YMnCoSi₂ (space group P4/nmm) by r²SCAN => bulk modulus 119 GPa
Rb₅TlF₆ (space group C2/m) by r²SCAN => energy above hull 8 meV/atom, cohesive energy 3.62 eV/atom, density 4.65 g/cm³, formation energy with spin-orbit coupling -2.683 eV/atom
B₄PAs₂Sb (space group Pmm2) by MS1 (remark: doubtful) => hole mass (harmonic mean over directions) 0.282 m_e
Zr₂Mn₃Ru (space group P6₃/mmc), 99Ru Mössbauer effect by r²SCAN => isomer shift against Ru metal (Ru) 0.12 mm/s, quadrupole coupling (Ru) -0.13 mm/s, field gradient Vzz (Ru) -1.62 ×10²¹ V/m², field gradient's asymmetry (Ru) 0.09
GeWO₄ (space group C2/c) by r2SCAN+U => hole mass (at 18° from the normal to the bc plane) 0.50 m_e, hole mass (at 18° from c) 0.81 m_e, hole mass (along b) 1.7 m_e
Sn4Hg3PbSe2Te6 (space group Pm) by PET-OMAD-S (machine-learned potential) => volume 29 Å³/atom
potassium uranate (space group Pbam) by r²SCAN => energy above hull 13 meV/atom, cohesive energy 5.49 eV/atom, density 5.20 g/cm³, formation energy with spin-orbit coupling -2.870 eV/atom; vs measured: K2UO4 (I4/mmm): formation enthalpy -1920 kJ/mol (298.15 K, solution calorimetry)
Si₂N₂O glass, scandium dopant on a silicon site (Sc_Si) by HSE06 (remark: this method missed its lab check in oxides; a learned potential made the glass; only 3 of 6 sites gave a value) => standard deviation over sites of the vertical level above valence band (charge 0 to -1) 0.29 eV
Li3SbO4 (space group P2/c) by r2SCANh => volume 9 Å³/atom; vs measured: volume 9.49 Å³/atom (293 K, diffraction)
C₃ClN (space group P2₁/m) by r2SCAN+D3(BJ) => lowest optical phonon at the zone centre (negative if imaginary) 49.00 cm⁻¹
C₁₄H₁₁N₃O₂ (space group P1̄) by r2SCAN+rVV10 => mean Bader basin volume (C) 10.4 Å³, mean Bader basin volume (H) 6.6 Å³, mean Bader basin volume (O) 16.0 Å³, mean Bader basin volume (N) 11.3 Å³
Rh₂AsBi (space group P2₁/c), neutral arsenic-on-bismuth antisite (As_Bi), 32-atom cell, from the pure elements by BEEF-vdW (remark: doubtful: it includes the strain energy of another functional's geometry) => defect formation energy -0.3 eV
B2 YbAu by r²SCAN => shear modulus 28.9 GPa, Young's modulus 76.8 GPa, Poisson ratio 0.33, density 13.6 g/cm³, hydrostatic bulk modulus 74.0 GPa, universal anisotropy index 0.24
LiMg₂RuH₇ (space group P6₃/mmc), interstitial ruthenium (Ruᵢ) by r2SCAN with HSE06 band edges => unpaired electrons (charge +4) 0.00, unpaired electrons (charge +2) 0.00, unpaired electrons (charge +1) 1, unpaired electrons (charge 0) 2, unpaired electrons (charge -2) 0.00, unpaired electrons (charge -3) 1
LiTcF₆ (space group Fm3̄m), neutral technetium-on-lithium antisite (Tc_Li), 32-atom cell by r²SCAN (remark: doubtful: the average over energy may be far from the value at the Fermi level itself, and can even change the other way) => density of states within about 0.4 eV of the Fermi level 0.883 states/eV per atom
Zr₄RhIr₂ (space group R3̄m) by r²SCAN => width of hyperbolic range 0.00 eV, mean interband ε2 from 800 to 2500 nm 25